Laboratory data

When RbTiAsO5 (Pna21, Z = 8, 295 K, diffraction) is measured, the cell volume V is 953.8 Å³.
Researchers measured V2AsC (MAX phase, P63/mmc, 8 atoms per cell) and found that its cell volume V is 94.65 Å³.
When CaPd5 (P6/mmm, 6 atoms per cell, diffraction) is measured, the cell volume V is 96.91 Å³.
Researchers measured Gd2Br2C (1T, P-3m1, Z = 1) and found that its cell volume V is 124.2 Å³.
Researchers measured K3IO (Pm-3m, Z = 1, diffraction structure determination) and found that its cell volume V is 147.4 Å³.
Researchers measured SrSn4 (orthorhombic Cmcm, Cmcm, 20 atoms per cell, 100 K, single crystal XRD) and found that its cell volume V is 557.2 Å³.
Researchers measured H6AuC3SIN2 (P21/c, Z = 4, 173 K, diffraction) and found that its cell volume V is 743.2 Å³.
When Ce4In8Ni7 (Cmmm, Z = 4, diffraction) is measured, the cell volume V is 1568 Å³.
Researchers measured BP (zinc blende, F-43m, Z = 4) and found that its cell volume V is 93.39 Å³.
When ZnP4H16N2O16 (P-1, 39 atoms per cell, 301 K, diffraction) is measured, the cell volume V is 374.8 Å³.
Researchers measured UO2 (cubic, Fm-3m, Z = 4) and found that its cell volume V is 162.8 Å³.
Researchers measured ZrCr2 (P63/mmc, Z = 4, diffraction) and found that its cell volume V is 186.5 Å³.
Researchers measured K2Hg3Ge2Se8 (Aea2, Z = 4, diffraction) and found that its cell volume V is 1710 Å³.
Researchers measured Ti5P3 (Mn5Si3 type, P63/mcm, 16 atoms per cell, powder) and found that its cell volume V is 230.6 Å³.
When Cs3ScCl6 (Fm-3m, Z = 4, 293 K, diffraction) is measured, the cell volume V is 1378 Å³.
When RbV2PO11 (P212121, 60 atoms per cell, 293 K, diffraction) is measured, the cell volume V is 917.9 Å³.
When FeGe (P213, Z = 4, diffraction) is measured, the cell volume V is 103.1 Å³.
Researchers measured Ga7Pd3 (Ir3Sn7 type, Im-3m, Z = 4) and found that its cell volume V is 672.2 Å³.
When SrCl2O8 (Pbca, 88 atoms per cell, 298 K, diffraction) is measured, the cell volume V is 1302 Å³.
When Hf (β (bcc), Im-3m, 2 atoms per cell, 2073 K) is measured, the cell volume V is 47.24 Å³.
When Hf2S (P63/mmc, 6 atoms per cell, powder, X-ray diffraction) is measured, the cell volume V is 117.1 Å³.
Researchers measured LaBiSe2O (P4/nmm, 10 atoms per cell, powder) and found that its cell volume V is 243.7 Å³.
Researchers measured Ga6Tb (Ga6Pu type, P4/nbm, Z = 2) and found that its cell volume V is 264.8 Å³.
Researchers measured C7H6ClN5Zn (Cc, 80 atoms per cell, 296 K, diffraction) and found that its cell volume V is 955.9 Å³.
When NaV3H6S2O14 (R-3m, hexagonal axes, Z = 3, 16 K, diffraction) is measured, the cell volume V is 767.9 Å³.
Researchers measured CaMnO3 (orthorhombic perovskite, Pnma, Z = 4, powder, Pnma setting, synchrotron XRD in diamond anvil cell) and found that its cell volume V is 207.8 Å³.
Researchers measured ZnGeP2 (chalcopyrite, I-42d, 16 atoms per cell, single crystal) and found that its cell volume V is 319.8 Å³.
Researchers measured LaNiO3 (R-3c, hexagonal axes, 30 atoms per cell, 295 K, synchrotron powder X-ray diffraction) and found that its cell volume V is 339.3 Å³.
Researchers measured AlSb2Te2BrCl4 (C2/c, Z = 8, 100 K, diffraction) and found that its cell volume V is 2280 Å³.
When CaMnBi2 (P4/nmm, Z = 2) is measured, the cell volume V is 224.4 Å³.
When Mo3Si (A15, Pm-3n, 8 atoms per cell) is measured, the cell volume V is 117.6 Å³.
When Si3N4 (γ, Fd-3m, Z = 8, powder, X-ray diffraction) is measured, the cell volume V is 474.6 Å³.